formula, source, unit cell volume
"Co2TaGa (Cu2MnAl type, Fm-3m, Z = 4)", measured, "207.8 Å³, or 12.99 Å³ per atom"
"BaFe12O19 (P63/mmc, 64 atoms per cell, powder, XRD Rietveld refinement)", measured, "697.4 Å³, or 10.90 Å³ per atom"
"GaCuSe2 (I-42d, 16 atoms per cell, 293 K, X-ray diffraction)", measured, "348.1 Å³, or 21.76 Å³ per atom"
"Ba4PtO6 (R-3c, hexagonal axes, 66 atoms per cell, diffraction)", measured, "1139 Å³, or 17.26 Å³ per atom"
"HfFe2 (MgZn2 type (C14), P63/mmc, Z = 4)", measured, "174.6 Å³, or 14.55 Å³ per atom"
"Ho5Os4Ge10 (Sc5Co4Si10 type, P4/mbm, 38 atoms per cell)", measured, "721.9 Å³, or 19.00 Å³ per atom"
"CoAl2O4 (spinel, Fd-3m, 56 atoms per cell, quenched from 1073 K, X-ray diffraction)", measured, "532.6 Å³, or 9.51 Å³ per atom"
"Ba2ZnReO6 (Fm-3m, 40 atoms per cell, 90 K, synchrotron X-ray powder diffraction)", measured, "529.5 Å³, or 13.24 Å³ per atom"
"C8H9ClN4O (P-1, 46 atoms per cell, 120 K, diffraction)", measured, "455.4 Å³, or 9.90 Å³ per atom"
"ErFe2B2 (ThCr2Si2 type, I4/mmm, 10 atoms per cell, 298 K)", measured, "116 Å³, or 11.60 Å³ per atom"
"V3Ge (beta-W type (A15), Pm-3n, Z = 2, X-ray diffraction)", measured, "108.5 Å³, or 13.56 Å³ per atom"
"H8WC3N2Cl4O2 (P21/c, 80 atoms per cell, 100 K, diffraction)", measured, "1076 Å³, or 13.45 Å³ per atom"
"Ca5Ga2As6 (Pbam, Z = 2, diffraction)", measured, "621.5 Å³, or 23.90 Å³ per atom"
"Cs2VP2O8 (Pnma, Z = 4, diffraction)", measured, "916 Å³, or 17.62 Å³ per atom"
"KCaAl2F9 (orthorhombic tungsten bronze-type, C2221, Z = 12, 298 K, powder XRD Rietveld refinement)", measured, "1994 Å³, or 12.78 Å³ per atom"
"MoBe2 (MgZn2 type, P63/mmc, Z = 4)", measured, "124.9 Å³, or 10.41 Å³ per atom"
"W (bcc, Im-3m, 2 atoms per cell, 298 K)", measured, "31.86 Å³, or 15.93 Å³ per atom"
"CsC4SO3F9 (P21, 36 atoms per cell, 173 K, diffraction)", measured, "528.7 Å³, or 14.69 Å³ per atom"
"C14H24F4N4Ti (P-1, Z = 1, 203 K, diffraction)", measured, "417.3 Å³, or 8.88 Å³ per atom"
"YbPd2Si (Pnma, Z = 4, 298 K, X-ray diffraction)", measured, "270.8 Å³, or 16.92 Å³ per atom"
"MgCO3 (calcite type, R-3c, hexagonal axes, Z = 6)", measured, "279.7 Å³, or 9.32 Å³ per atom"
"Cs2SnI6 (Fm-3m, Z = 4, 293 K, diffraction)", measured, "1572 Å³, or 43.67 Å³ per atom"
"C5H5O4NS (P212121, 64 atoms per cell, 293 K, diffraction)", measured, "636.1 Å³, or 9.94 Å³ per atom"
"Ce3Ag4Sn4 (Immm, Z = 2, powder diffraction)", measured, "535.5 Å³, or 24.34 Å³ per atom"
"LaPtGe (I41md, 12 atoms per cell, powder XRD)", measured, "272.2 Å³, or 22.69 Å³ per atom"
"Cs2MnMgF6 (12L elpasolite, Cs2NaCrF6 type, R-3m, hexagonal axes, Z = 6)", measured, "1005 Å³, or 16.74 Å³ per atom"
"GdPt2 (C15 Cu2Mg type, Fd-3m, 24 atoms per cell)", measured, "435 Å³, or 18.13 Å³ per atom"
"Ba3MnNb2O9 (P-3m1, Z = 1, diffraction)", measured, "209 Å³, or 13.93 Å³ per atom"
"CsAgCl2 (Cmcm, 16 atoms per cell)", measured, "477.3 Å³, or 29.83 Å³ per atom"
"Mn2NiGa (cubic parent phase, Hg2CuTi type, F-43m, Z = 4)", measured, "206.1 Å³, or 12.88 Å³ per atom"
"C (R-3m, hexagonal axes, 12 atoms per cell, diffraction)", measured, "175.3 Å³, or 14.61 Å³ per atom"
"C5H7ON2Cl3 (P21/c, Z = 4, 153 K, diffraction)", measured, "886.6 Å³, or 12.31 Å³ per atom"